Calculated properties

- Y2Mg3Sb4 in P-3m1: r2SCAN formation energy from the elements -0.86 eV/atom
- Li2CdZnP2 in R3m: r2SCAN formation energy from the elements -0.60 eV/atom
- sodium cyanate (NaOCN) in R3m: HSE06 formation energy from the elements -0.96 eV/atom; vs experiment: formation enthalpy = -405 kJ/mol (298.15 K, critically evaluated thermochemical data)
- WSiAs in P4/nmm: PBE formation energy from the elements -0.07 eV/atom
- ThCoGa in P-62m: r2SCAN formation energy from the elements -0.44 eV/atom
- TaNbC in P3m1: PBEsol formation energy from the elements -0.61 eV/atom
- NaHF2 in I4/mcm: r2SCAN formation energy from the elements -2.37 eV/atom; vs experiment: NaHF2 (R-3m): formation enthalpy = -920.5 kJ/mol (298.15 K, evaluated thermochemical table)
- Pt3Cd4Ga2 in I4/mmm: r2SCAN formation energy from the elements -0.43 eV/atom